Simulation summary

Mn3RhPt12 [P4/mmm] by r2SCAN → energy above the hull (EAH) 10 meV per atom, cohesive energy per atom 5.59 eV/atom, density of states at the Fermi level 0.84 per eV per atom, unrenormalised electronic heat capacity coefficient 31.8 mJ/(mol K²), crystal density 18.08 g/cm³, formation energy with SOC -0.371 eV/atom
orthorhombic Zr$_{6}$Ru$_{5}$Pd [Immm, #71], (0 0 1) surface, t$_{film}$ = 6.9 Å by PBEsol+DMFT → electronic specific heat coefficient 27.54 mJ/(mol K²)
CaO by PBEsol → average linear thermal expansion coefficient at room temperature 11.82 ppm/°C, Gruneisen gamma at room temperature 1.599, constant-pressure heat capacity (Cp) at room temperature 42.86 J/(mol K), entropy at 298.15 K 40.08 J/(mol K); vs experimental value: linear thermal expansion coefficient = 13.8 10⁻⁶/K (273 to 1973 K), Grüneisen parameter = 1.27, heat capacity = 42 J/(mol K) (298.15 K, evaluated compilation), standard entropy = 39.75 J/(mol K)
B11 TiAu [P4/nmm], -2% biaxial strain in the (001) plane by PBEsol+DMFT → electronic specific heat coefficient 2.882 mJ/(mol K²)
rhombohedral InHfTe$_{2}$ [R3m, #160] by r2SCAN+rVV10 → energy above the hull (EAH) 109 meV per atom, cohesive energy per atom 4.21 eV/atom, density of states at the Fermi level 0.45 per eV per atom, unrenormalised electronic heat capacity coefficient 4.28 mJ/(mol K²), crystal density 7.80 g/cm³, formation energy with SOC -0.618 eV/atom
cubic PdIn$_{6}$Ga$_{2}$O$_{8}$ [Fm-3m, #225] by r2SCAN → constant-volume heat capacity at 50 K 73 J/(mol K), constant-volume heat capacity at 100 K 172 J/(mol K), constant-volume heat capacity at 200 K 298 J/(mol K), constant-volume heat capacity at 298 K 354 J/(mol K), constant-volume heat capacity at 600 K 403 J/(mol K), constant-volume heat capacity at 1000 K 416 J/(mol K)
cubic Ni$_{4}$Mg$_{3}$In$_{5}$ [P-43m, #215], lattice parameters set to Pt$_{4}$Mg$_{3}$In$_{5}$ values by PBEsol+DMFT → electronic specific heat coefficient 26.83 mJ/(mol K²)
orthorhombic Rh$_{3}$Te$_{2}$ [Ibam, #72] by r2SCAN → energy above the hull (EAH) 32 meV per atom, cohesive energy per atom 4.46 eV/atom, density of states at the Fermi level 0.67 per eV per atom, unrenormalised electronic heat capacity coefficient 7.85 mJ/(mol K²), crystal density 10.22 g/cm³, formation energy with SOC -0.271 eV/atom
cubic Ti$_{2}$MoRu [Fm-3m, #225] by PBEsol → lowest q = 0 optical phonon frequency ν$_{opt}$ (minus sign if imaginary) 175.7 cm⁻¹, average linear thermal expansion coefficient at room temperature 7.238 ppm/°C, Gruneisen gamma at room temperature 1.701, constant-pressure heat capacity (Cp) at room temperature 95.76 J/(mol K), entropy at 298.15 K 115.36 J/(mol K)
rhombohedral Ba$_{2}$Pt$_{2}$Al [R-3m, #166] by r2SCAN+rVV10 → energy above the hull (EAH) 61 meV per atom, cohesive energy per atom 4.90 eV/atom, density of states at the Fermi level 0.55 per eV per atom, unrenormalised electronic heat capacity coefficient 6.45 mJ/(mol K²), crystal density 7.25 g/cm³, formation energy with SOC -0.783 eV/atom
orthorhombic Y$_{5}$Sb$_{4}$Te [Immm, #71] by r2SCAN+rVV10 → energy above the hull (EAH) 3 meV per atom, cohesive energy per atom 5.01 eV/atom, density of states at the Fermi level 0.21 per eV per atom, unrenormalised electronic heat capacity coefficient 4.9 mJ/(mol K²), crystal density 5.97 g/cm³, formation energy with SOC -1.473 eV/atom
amorphous Sn47In40Ga13 oxide by r2SCAN+rVV10 (remark: a learned potential made the glass) → lattice vibrational entropy at room temperature 2.49 k_B per atom, zero point energy E$_{ZP}$ 65.9 meV per atom
trigonal ZrNiAgAl [P-3m1, #164] by PBEsol+DMFT → electronic specific heat coefficient 6.300 mJ/(mol K²)
monoclinic SrAg$_{3}$Ge$_{2}$ [C2/m, #12] by r2SCAN → energy above the hull (EAH) 76 meV per atom, cohesive energy per atom 3.25 eV/atom, density of states at the Fermi level 0.47 per eV per atom, unrenormalised electronic heat capacity coefficient 6.72 mJ/(mol K²), crystal density 7.26 g/cm³
tetragonal TiFe$_{2}$In [P4/mmm, #123], (1 1 0) surface, t$_{film}$ = 4.2 Å by PBEsol+DMFT → electronic specific heat coefficient 53.44 mJ/(mol K²)
trigonal TiZnB [P-3m1, #164] by PBEsol+DMFT → electronic specific heat coefficient 2.658 mJ/(mol K²)
trigonal TaNb$_{2}$Mn$_{8}$Al [P3m1, #156] by r2SCAN → energy above the hull (EAH) 31 meV per atom, cohesive energy per atom 4.27 eV/atom, density of states at the Fermi level 0.67 per eV per atom, unrenormalised electronic heat capacity coefficient 19.0 mJ/(mol K²), crystal density 8.16 g/cm³, formation energy with SOC -0.087 eV/atom
Sr3Ca4Sn3N2 [Cmmm] by r2SCAN → energy above the hull (EAH) 20 meV per atom, cohesive energy per atom 3.63 eV/atom, density of states at the Fermi level 0.14 per eV per atom, unrenormalised electronic heat capacity coefficient 4.0 mJ/(mol K²), crystal density 4.25 g/cm³, formation energy with SOC -0.873 eV/atom
cubic MnAlCr$_{4}$S$_{8}$ [F-43m, #216] by r2SCAN → S$_{vib}$(50 K) 17 J/(mol K), S$_{vib}$(100 K) 80 J/(mol K), S$_{vib}$(200 K) 225 J/(mol K), S$_{vib}$(298 K) 342 J/(mol K), S$_{vib}$(600 K) 568 J/(mol K), S$_{vib}$(1000 K) 743 J/(mol K)
Hf5Rh2In4 [Pbam] by r2SCAN → energy above the hull (EAH) 0.0 meV per atom, cohesive energy per atom 5.31 eV/atom, density of states at the Fermi level 0.24 per eV per atom, unrenormalised electronic heat capacity coefficient 6.2 mJ/(mol K²), crystal density 11.72 g/cm³, formation energy with SOC -0.558 eV/atom
orthorhombic PdAu$_{14}$Sn [Amm2, #38] by r2SCAN → energy above the hull (EAH) 28 meV per atom, cohesive energy per atom 3.49 eV/atom, density of states at the Fermi level 0.29 per eV per atom, unrenormalised electronic heat capacity coefficient 11.0 mJ/(mol K²), crystal density 17.55 g/cm³, formation energy with SOC -0.033 eV/atom
monoclinic PdTeSe$_{4}$ [P2/m, #10] by PBEsol+DMFT → electronic specific heat coefficient 5.634 mJ/(mol K²)
CoGa2 [P4/mmm] by PBEsol+DMFT → electronic specific heat coefficient 4.770 mJ/(mol K²)
orthorhombic Mg$_{3}$SnSe$_{4}$ [Cmmm, #65] by PET-OMAD-S (machine-learned potential) → lowest q = 0 optical phonon frequency ν$_{opt}$ (minus sign if imaginary) 58.36 cm⁻¹, average linear thermal expansion coefficient at room temperature 18.72 ppm/°C, Gruneisen gamma at room temperature 1.856, constant-pressure heat capacity (Cp) at room temperature 197.28 J/(mol K), entropy at 298.15 K 300.96 J/(mol K)
AuSn4 with Ni on 2 of 4 Au sites and Sb on 2 of 16 Sn sites by r2SCAN → excess volume relative to the pure elements -3.96 %, heat of formation -0.0684 eV/atom, signed distance to the convex hull of competing phases (negative if stable) 0.048 eV/atom
Pd6SnAs [P4/mmm] by r2SCAN → energy above the hull (EAH) 105 meV per atom, cohesive energy per atom 4.17 eV/atom, density of states at the Fermi level 0.46 per eV per atom, unrenormalised electronic heat capacity coefficient 8.64 mJ/(mol K²), crystal density 11.08 g/cm³, formation energy with SOC -0.326 eV/atom
TaIrAl [I4mm] by r2SCAN → energy above the hull (EAH) 91 meV per atom, cohesive energy per atom 6.91 eV/atom, density of states at the Fermi level 0.56 per eV per atom, unrenormalised electronic heat capacity coefficient 3.96 mJ/(mol K²), crystal density 14.58 g/cm³, formation energy with SOC -0.676 eV/atom
orthorhombic CaLa$_{6}$In$_{5}$ [Immm, #71] by r2SCAN → energy above the hull (EAH) 61 meV per atom, cohesive energy per atom 3.68 eV/atom, density of states at the Fermi level 0.77 per eV per atom, unrenormalised electronic heat capacity coefficient 21.6 mJ/(mol K²), crystal density 6.27 g/cm³
monoclinic PdPt$_{2}$Ge$_{4}$ [C2/m, #12] by r2SCAN → energy above the hull (EAH) 43 meV per atom, cohesive energy per atom 4.79 eV/atom, density of states at the Fermi level 0.30 per eV per atom, unrenormalised electronic heat capacity coefficient 5.04 mJ/(mol K²), crystal density 10.79 g/cm³, formation energy with SOC -0.352 eV/atom
rhombohedral Ga$_{3}$VO$_{7}$ [R3m, #160] by r2SCAN, harmonic → edge wavenumber ratio ν$_{high}$/ν$_{low}$ for the first gap in the r2SCAN lattice vibration spectrum (1 in the absence of a gap) 1.03, r2SCAN-calculated energy of zero-point motion 74.0 meV per atom, lattice vibrational entropy (r2SCAN, T = 298 K) 207 J/(mol K)
tetragonal La$_{2}$Pt$_{4}$CuZn$_{3}$ [P-4m2, #115] by r2SCAN → energy above the hull (EAH) 40 meV per atom, cohesive energy per atom 4.71 eV/atom, density of states at the Fermi level 0.41 per eV per atom, unrenormalised electronic heat capacity coefficient 9.7 mJ/(mol K²), crystal density 11.58 g/cm³, formation energy with SOC -0.798 eV/atom
EuGa2O4 [Ama2] by r2SCAN → energy above the hull (EAH) 78 meV per atom, cohesive energy per atom 5.14 eV/atom, density of states at the Fermi level 0.32 per eV per atom, unrenormalised electronic heat capacity coefficient 5.32 mJ/(mol K²), crystal density 5.82 g/cm³